Calculated properties

## B19 VPt (space group Pmma), -1.6% uniaxial strain along [010]
LDA results
average DOS within approximately ±0.2 eV of the Fermi level: 0.978 states/eV per atom
average electron speed at the Fermi level: 3.198 10⁵ m/s

## N1 Sc2 Ti1 Zn1 (space group No. 123), ε_[001] = -1.5%, uniaxial
r²SCAN+rVV10 results
average DOS within approximately ±0.2 eV of the Fermi level: 0.460 states/eV per atom

## Mo2 S2 Se4 Ti1 (space group No. 156), ε_[1-100] = -1%, uniaxial
rev-vdW-DF2 results
average DOS within approximately ±0.2 eV of the Fermi level: 0.274 states/eV per atom
E(ε) − E(0): 1.016 meV atom⁻¹
uniaxial stress σ (positive in tension): -1.526 GPa

## Ga1 Sb3 Zr2 (space group No. 115), [100], [001] shear strain component = +1.2%
rVV10 results
average DOS within approximately ±0.2 eV of the Fermi level: 0.377 states/eV per atom

## Co1 Ir1 Mg1 Sn1 (space group No. 216), biaxially strained by +3% in the (110) plane
HLE17 results
average DOS within approximately ±0.2 eV of the Fermi level: 0.469 states/eV per atom
average electron speed at the Fermi level: 5.842 10⁵ m/s
degree of spin polarisation around EF: -11.79 %
largest local magnetic moment (spin contribution): 1.396 μ_B

## Ga2 Nb1 Rh3 (space group No. 123)
HSE06 results
average DOS within approximately ±0.2 eV of the Fermi level: 0.261 states/eV per atom

## Ag2 P2 Sr1 (space group No. 139)
LAK results
average DOS within approximately ±0.2 eV of the Fermi level: 0.249 states/eV per atom

## Sr3Mn2O5 (space group Immm)
PBEsol results
average DOS within approximately ±0.2 eV of the Fermi level: 0.168 states/eV per atom
degree of spin polarisation around EF: -21.64 %
largest local magnetic moment (spin contribution): 3.134 μ_B

## γ′-trinickel aluminide, +2% [001] uniaxial strain, lateral dimensions fixed
PBEsol results
average DOS within approximately ±0.2 eV of the Fermi level: 0.908 states/eV per atom
average electron speed at the Fermi level: 2.355 10⁵ m/s
degree of spin polarisation around EF: -40.24 %
largest local magnetic moment (spin contribution): 0.259 μ_B
E(ε) − E(0): 3.616 meV atom⁻¹
uniaxial stress σ (positive in tension): 5.222 GPa
observed: unstrained Ni3Al (cubic Cu3Au type (L1_2), Pm-3m): ordered moment 0.075 μB (for Ni, magnetisation)

## Al1 Cu3 Ni2 (space group No. 156), fixed Ru3AlNi2 cell
LDA results
average DOS within approximately ±0.2 eV of the Fermi level: 0.811 states/eV per atom
degree of spin polarisation around EF: -33.63 %
largest local magnetic moment (spin contribution): 0.374 μ_B

## Ir5 Ni4 (space group No. 139)
r2SCAN results
average DOS within approximately ±0.2 eV of the Fermi level: 1.009 states/eV per atom
degree of spin polarisation around EF: 3.24 %
largest local magnetic moment (spin contribution): 0.738 μ_B

## Mg1 Pt1 Sc1 (space group No. 62), (001)-oriented surface, 16.5 Å thick
r²SCAN+SOC results
average DOS within approximately ±0.2 eV of the Fermi level: 0.596 states/eV per atom

## B2 LuZn (space group No. 221), biaxially strained by -2.4% in the (001) plane
r²SCAN+D3(BJ) results
average DOS within approximately ±0.2 eV of the Fermi level: 0.631 states/eV per atom
average electron speed at the Fermi level: 5.113 10⁵ m/s

## Cr8 Ta1 (space group No. 139), [100], [001] shear strain component = +1.12%
r2SCAN results
average DOS within approximately ±0.2 eV of the Fermi level: 0.556 states/eV per atom
E(ε) − E(0): 0.419 meV atom⁻¹
τ_shear: 0.980 GPa

## Se4 V1 Zr1 (space group No. 10)
rVV10 results
average DOS within approximately ±0.2 eV of the Fermi level: 0.542 states/eV per atom
degree of spin polarisation around EF: 76.79 %
arithmetic mean of the Voigt and Reuss shear moduli: 22.31 GPa
Young's modulus (Voigt–Reuss–Hill average): 56.18 GPa
largest local magnetic moment (spin contribution): 1.259 μ_B
Hill-averaged Poisson ratio: 0.259

## La2 O1 Y2 (space group No. 123), fixed Y2Sc2O cell
HSE06 results
average DOS within approximately ±0.2 eV of the Fermi level: 0.714 states/eV per atom